Simulation summary

PaNi2B2C (I4/mmm) / DFT (r2SCAN) / density: 9.77 g/cm³ / energy above competing phases: 0 meV/atom / cohesive energy: 6.47 eV/atom / states at Fermi level: 0.63 per eV per atom
Sn₂CsBr₅ (I4/mcm, No. 140) / an optimally tuned hybrid (PBE-based) / tuned share of exact exchange at short range: 38.5 % / spread of the Wannier function that it's tuned on: 2.40 Å²
MoRu3 (P3m1), +3% uniaxial strain along [0001], other dimensions held / DFT (r2SCAN) / energy relative to the unstrained cell: 21.85 meV/atom / uniaxial stress, positive in tension: 16.19 GPa
Sm₂BaTe₄ (Pnma, No. 62) / r2SCAN+rVV10 (remark: 4f levels left out) / theoretical band gap: 1.0 eV
NiPtAs (P4/nmm) / DFT (r2SCAN) / net moment: 0.0 μB per atom
Li2IrGa (F-43m) / DFT (r2SCAN) / density: 8.74 g/cm³ / energy above competing phases: -8 meV/atom / cohesive energy: 3.73 eV/atom / states at Fermi level: 0.27 per eV per atom
Co₃Re₃W₂B₄ (Pm, No. 6) / DFT (r2SCAN) / density: 15.16 g/cm³ / energy above competing phases: 106 meV/atom / cohesive energy: 6.67 eV/atom / states at Fermi level: 0.50 per eV per atom
Al₂Sr₃Ge₂ (Immm, No. 71) / DFT-PBE / density: 3.83 g/cm³ / energy above competing phases: -45 meV/atom / cohesive energy: 3.25 eV/atom / states at Fermi level: 0.28 per eV per atom
MoSeTe (R3m, No. 160), ultrathin sheet, 1 layer / PBE+D3(BJ) / cleavage energy: 0.6 J/m²
B2 MgAg (Pm-3m) / DFT-PBEsol / bulk modulus: 73 GPa [measured: bulk modulus 66.2 GPa (single crystal, 250 K, adiabatic)]
TaTiC (R3m, No. 160) / DFT-PBEsol / elastic constant C13: 119.1 GPa / elastic constant C33: 311.7 GPa / elastic constant C44: 15.95 GPa / Drude plasma energy (mean over directions): 4.592 eV / Drude plasma energy (in the basal plane): 4.315 eV / Drude plasma energy (along c): 5.102 eV
beta-GaSe (P63/mmc) / HSE06+D3 / theoretical band gap: 1.8 eV [measured: band gap 2.09 eV (hexagonal)]